Calculated properties

According to r²SCAN+rVV10 with HSE06 band edges, the Fm-3m MgO(100)/Pm-3m Mg3NF3(100) heterointerface has a valence offset (film less substrate) of -1.11 eV and a conduction offset (film less substrate) of 0.10 eV.

According to GGA-PBEsol, the Mg-Zr-Fe compound MgZrFe4 (space group F-43m) (remark: without LO-TO splitting) has a top optical phonon of 340 cm-1.

At the HSE level, the P-4m2 AlGaAs2(100) [zincblende (110)]/F-43m GaAs(110) heterointerface (remark: not checked against measurements) shows a valence offset (film less substrate) of -0.24 eV and a conduction offset (film less substrate) of 0.18 eV. In the lab, the interface of GaAs with Ga0.5Al0.5As shows a valence band offset of 210 meV (GaAs's edge is the higher, deduced from modulation-doped p-channel heterojunction).

At the r²SCAN+rVV10 level, tetragonal ErPO4 (remark: 4f levels left out) shows a calculated band gap of 6.94 eV.

According to HSE, the barium copper oxide BaCu2O2 (space group I41/amd) (uniaxial strain ∥ [001]: +2%) has a volume of 16.7 Å³/atom. Experimentally, unstrained BaCu2O2 (I41/amd) has a volume of 16.48 Å³/atom (diffraction).

According to r²SCAN+rVV10, the cesium thallium cerium telluride Cs3TlCe2Te6 (space group C2/m) has an electrons per atom (filled shells, Ce 4f) of 1.1, a band centre from the valence band top (filled shells, Ce 4f) of -0.71 eV, an electrons per atom (filled shells, Te 5s) of 1.7, a band centre from the valence band top (filled shells, Te 5s) of -10.00 eV, an electrons per atom (filled shells, Te 5p) of 4.6 and a band centre from the valence band top (filled shells, Te 5p) of -1.41 eV.

At the PBE0 level, the strontium ruthenium zinc hydride SrRuZnH6 (space group R3m) shows a calculated band gap of 4.27 eV.

At the r²SCAN level, Pd4P (space group I41/a) shows a shear modulus of 37.7 GPa, a Young's modulus of 105 GPa, a Poisson ratio of 0.39, a density of 10.2 g/cm³, a hydrostatic bulk modulus of 164 GPa and a universal anisotropy index of 1.5. As measured, Pd4P (amorphous) has a shear modulus of 28.2 GPa, a Young's modulus of 80.5 GPa, a Poisson's ratio of 0.416, a density of 10.22 g/cm³ and a bulk modulus of 160 GPa.

At the r²SCAN+U level, LiFeMoO4Cl (space group P21/m) shows a net moment of 0.00 μB/atom.

At the r²SCAN+U level, the lanthanum iron oxide La4FeO8 (space group Cmmm) shows a mean spins with what they induce (Fe) of 4 μB.

At the r²SCAN level, the lanthanum aluminum germanide LaAlGe (space group I41md) shows a reflectance (450 nm) of 42 %, a reflectance (550 nm) of 43 %, a reflectance (633 nm) of 49 % and a reflectance (650 nm) of 50 %.

According to r²SCAN+rVV10, La4RhTe2Se (space group P2/m) has a nearest neighbours (La–Rh) of 2.87 Å, a nearest neighbours (La–Se) of 3.03 Å and a nearest neighbours (La–Te) of 3.19 Å.